With DFT-r2SCAN, we obtain for hexagonal Pd₂Ge ((0001) plane strained biaxially by -2%) (remark: without LO-TO splitting) a highest zone-center phonon frequency of 248 cm-1.
Calculations on Hf₃O₃N₂ (Cm) with DFT-r2SCAN (remark: without LO-TO splitting) yield a highest zone-center phonon frequency of 752 cm-1.
Calculations on LaHgAsO (P4/nmm) with DFT-PBEsol (remark: without LO-TO splitting) yield a highest zone-center phonon frequency of 373 cm-1.
Calculations on Pt₃Pd₅ (R3̄m) with PET-OMAD-S (machine-learned potential) (remark: without LO-TO splitting) yield a highest zone-center phonon frequency of 239 cm-1.
With DFT (LDA), we obtain for CaSn₂S₃ (P3̄m1) (remark: without LO-TO splitting) a highest zone-center phonon frequency of 260 cm-1.
Calculations on AgZnCr₄S₈ (F4̄3m) with DFT-r2SCAN (remark: without LO-TO splitting) yield a highest zone-center phonon frequency of 389 cm-1.
With r2SCAN+rVV10, we obtain for K2SnBr6 (P4/mnc) (remark: has imaginary modes; without LO-TO splitting) a highest zone-center phonon frequency of 217 cm-1.
Calculations on Ac2SeSBr2 (P-4m2) with PET-OMat-S (machine-learned potential) (remark: without LO-TO splitting) yield a highest zone-center phonon frequency of 203 cm-1.
Calculations on Zr₂TiNb₆ (Fmmm) (at 9 GPa) with DFT-r2SCAN (remark: without LO-TO splitting) yield a highest zone-center phonon frequency of 202 cm-1.
Calculations on Ta₂IrCo₃Ni₂ (Cmmm) with DFT-HSE06 (remark: without LO-TO splitting) yield a highest zone-center phonon frequency of 268 cm-1.
With MACE-MPA-0 (machine-learned potential), we obtain for ZnPbHg₂SeTe₃ (Pmm2) (remark: without LO-TO splitting) a highest zone-center phonon frequency of 167 cm-1.
Calculations on W₂MoPt (P4/mmm) with DFT-r2SCAN (remark: without LO-TO splitting) yield a highest zone-center phonon frequency of 222 cm-1.
Calculations on cesium uranyl chloride (C2/m) with DFT-r2SCAN (remark: without LO-TO splitting) yield a highest zone-center phonon frequency of 910 cm-1. Measurements on it find a highest zone-centre phonon of 922 cm⁻¹ (infrared spectroscopy).
With DFT-r2SCAN, we obtain for BaB₂C₂ (I4/mcm) (remark: without LO-TO splitting) a highest zone-center phonon frequency of 1222 cm-1.
Calculations on Ba₄Se₃Te (I4/mmm) with r2SCAN+D3(BJ) (remark: without LO-TO splitting) yield a highest zone-center phonon frequency of 135 cm-1.
Calculations on InGa₄N₂As₃ (R3m) with PET-OMAD-S (machine-learned potential) (remark: without LO-TO splitting) yield a highest zone-center phonon frequency of 594 cm-1.
Calculations on InGa₃P₂As₂ (P3m1) (at 2 GPa) with DFT-r2SCAN (remark: without LO-TO splitting) yield a highest zone-center phonon frequency of 381 cm-1.
Calculations on Pb₂GeSn (R3̄m) with DFT-r2SCAN (remark: without LO-TO splitting) yield a highest zone-center phonon frequency of 228 cm-1.
With DFT-r2SCAN, we obtain for Ba₂CuAuO₄ (P4/mmm) (remark: without LO-TO splitting) a highest zone-center phonon frequency of 585 cm-1.
With DFT-r2SCAN, we obtain for La6WO12 (R-3) (remark: without LO-TO splitting) a highest zone-center phonon frequency of 759 cm-1.
Calculations on SBr (Aea2) (at 4 GPa) with PET-OMat-S+D3(BJ) (machine-learned potential) (remark: without LO-TO splitting) yield a highest zone-center phonon frequency of 539 cm-1.
Calculations on Sn₂GeSi₂ (R3̄m) with DFT-PBEsol (remark: without LO-TO splitting) yield a highest zone-center phonon frequency of 392 cm-1.
With DFT-r2SCAN, we obtain for Ba₂IrTaO₆ (Fm3̄m) (remark: without LO-TO splitting) a highest zone-center phonon frequency of 807 cm-1.
With DFT-r2SCAN, we obtain for SnSi₃ (P6̄m2) (remark: without LO-TO splitting) a highest zone-center phonon frequency of 468 cm-1.
Calculations on Pb3Sn3SeS5 (Cm) (-0.75% biaxial strain in the (100) plane) with MACE-MPA-0 (machine-learned potential) (remark: without LO-TO splitting) yield a highest zone-center phonon frequency of 222 cm-1.
With PET-OMat-S (machine-learned potential), we obtain for yttrium(III) selenide (C2/m) ((001) plane strained biaxially by +3%, remaining dimensions unchanged) (remark: without LO-TO splitting) a highest zone-center phonon frequency of 204 cm-1.
Calculations on Hf₄Ni (Ibam) with PET-OMat-S (machine-learned potential) (remark: without LO-TO splitting) yield a highest zone-center phonon frequency of 235 cm-1.
Calculations on triple perovskite barium cobalt tantalate with r2SCAN+U (remark: without LO-TO splitting) yield a highest zone-center phonon frequency of 813 cm-1.
Calculations on W₂AlC (P6₃/mmc) ((101̄0) plane strained biaxially by -2.25%) with DFT-HSE06 (remark: without LO-TO splitting) yield a highest zone-center phonon frequency of 738 cm-1.
With optB88-vdW, we obtain for Ge₃O₄ (P2₁/c) (+1.5% uniaxial deformation along [001]) (remark: without LO-TO splitting) a highest zone-center phonon frequency of 722 cm-1.
Calculations on CsCl-type LaTl (Pm-3m) with DFT-r2SCAN (remark: without LO-TO splitting) yield a highest zone-center phonon frequency of 72 cm-1.
Calculations on zinc diarsenide (P2₁/c) with DFT-r2SCAN (remark: without LO-TO splitting) yield a highest zone-center phonon frequency of 271 cm-1.